LDA run on tetragonal WHgO4 [I4_1/a] finished: electron effective mass m* = 0.54 mₑ
r²SCAN+rVV10 run on triclinic C20H28Cd3N2O20 [P-1] finished: main component Vzz of the EFG tensor at N = -7.79 ×10²¹ V/m², asymmetry parameter of the electric field gradient at N = 0.31, absolute value of the nuclear quadrupole coupling constant of nitrogen = 3.85 MHz, highest-frequency N NQR line = 3.18 MHz
r²SCAN+rVV10 run on monoclinic PaPr2Rb2Se6 [C2/m] finished: density-of-states mass of conduction electrons = 1.2 mₑ, effective conduction band density of states (300 K) = 3.5e+19 cm^-3, energy of the next same-spin conduction band above the lowest conduction band = 0.01 eV, separation between Ec↑ and Ec↓ = 0.08 eV, valence band DOS mass = 11 mₑ, effective density of states in the valence band at 300 K = 9.6e+20 cm^-3
r2SCAN run on tetragonal GeV4S8 [I-4m2] finished: ΔE to next VB (same spin) = 0.00 eV
r2SCAN run on rhombohedral Nb3MgCa4N8 [R-3m] finished: elastic modulus c11 = 373 GPa, elastic modulus c12 = 95.0 GPa, elastic modulus c13 = 85.9 GPa, elastic modulus c33 = 391 GPa, elastic modulus c44 = 133 GPa, elastic modulus c14 = -6.0 GPa
HSE06 run on cubic ordered Sc0.25In0.75N [Pm-3m] finished: calculated energy band gap = 1.12 eV
r2SCAN run on orthorhombic MoSc3C4 [Immm] finished: avg. Bader vol. (Sc) = 9.7 Å3, avg. Bader vol. (Mo) = 16.0 Å3, avg. Bader vol. (C) = 12.6 Å3
r2SCAN run on hexagonal BaSi2 [P6/mmm], +1% axial strain in the [11-20] direction finished: average volume per atom = 25.1 Å3/atom [measured: unstrained BaSi2 (P6/mmm): volume = 26.87 Å³/atom (diffraction)]
r²SCAN+SOC run on Ag2Ta4O11 [R-3c], electrons finished: 600 K Seebeck coefficient when doped to 1e+18 carriers per cubic centimeter = -558 μV K⁻¹, 600 K Seebeck coefficient when doped to 1e+19 carriers per cubic centimeter = -364 μV K⁻¹, 600 K Seebeck coefficient when doped to 1e+21 carriers per cubic centimeter = -95 μV K⁻¹
rVV10 run on trigonal ordered TiS0.5Se1.25Te0.25 [P3m1] finished: wavenumber of the lowest-lying optical phonon at the Brillouin zone centre (negative if imaginary) = 19.28 cm^-1
PBEsol run on orthorhombic ordered SnSe0.25Te0.75 [Cmmm], phosphorus on the selenium site (P_Se), 1-in-4 replacement (remark: doubtful) finished: substitution energy E_sub = 1.03 eV
r²SCAN+SOC run on stannite GaZn2CuSe4 [I-42m], conduction-band electrons finished: max. power factor/τ (T = 300 K) = 1.3 ×10¹⁰ W/(m K² s), max. power factor/τ (T = 600 K) = 3.5 ×10¹⁰ W/(m K² s), max. power factor/τ (T = 900 K) = 6.3 ×10¹⁰ W/(m K² s)
HSE06+SOC run on tetragonal SnIn2ZnSb4 [I-42m] finished: intrinsic Saa(300 K) = -295 μV K⁻¹, intrinsic Saa(600 K) = -166 μV K⁻¹, intrinsic Saa(900 K) = -141 μV K⁻¹, Sc (undoped, 300 K) = -292 μV K⁻¹, Sc (undoped, 600 K) = -151 μV K⁻¹, Sc (undoped, 900 K) = -106 μV K⁻¹
RPBE run on ZrAl8C7 [R-3m], (0001) surface finished: adsorption energy of atomic carbon at the GGA-RPBE level = 3.93 eV
r²SCAN+U run on monoclinic Cu2Ca4O7 [P2_1/c] finished: density ρ = 4.20 g cm⁻³, energy relative to competing phases = 51 meV/atom
r²SCAN+rVV10 run on ZnTe(100) covered by BaO2(001) finished: work of separation W_sep = 0.44 J/m2, shortest interfacial contact distance = 2.07 Å, interface dipole potential = -1.72 eV
r2SCAN run on hexagonal PtYP [P-6m2] finished: incompressibility = 137 GPa
HISS run on tetragonal InRh2Nb2 [I4/mmm] (remark: doubtful: it relaxed to a cell whose proportions differ from the given one's by over 8%) finished: average volume per atom = 16.7 Å3/atom
HSE06 run on PbSnSSe [P21/m], (010) surface, 8.4 Å film finished: CBM depth below vacuum = 3.28 eV
r2SCAN run on Ge2SiO6 [P42/mnm] finished: density ρ = 5.66 g cm⁻³, energy relative to competing phases = 62 meV/atom, cohesive energy of the solid = 5.43 eV per atom
r2SCAN run on Nb2MoSn [P42/mmc] finished: imaginary part of the interband dielectric function at 3 eV = 24, imaginary part of the interband dielectric function at 5 eV = 9.6
HSE06 run on Th3VN6 [Cmc21] finished: calculated energy band gap = 0.00 eV
HSE06 run on hexagonal ordered BaAuAs0.5P0.5 [P-6m2] finished: calculated SOC-corrected band gap = 0.00 eV
r2SCAN run on orthorhombic InZr4N2 [Cmcm] finished: elastic modulus c44 = 88.1 GPa, elastic modulus c55 = 111 GPa, elastic modulus c66 = 126 GPa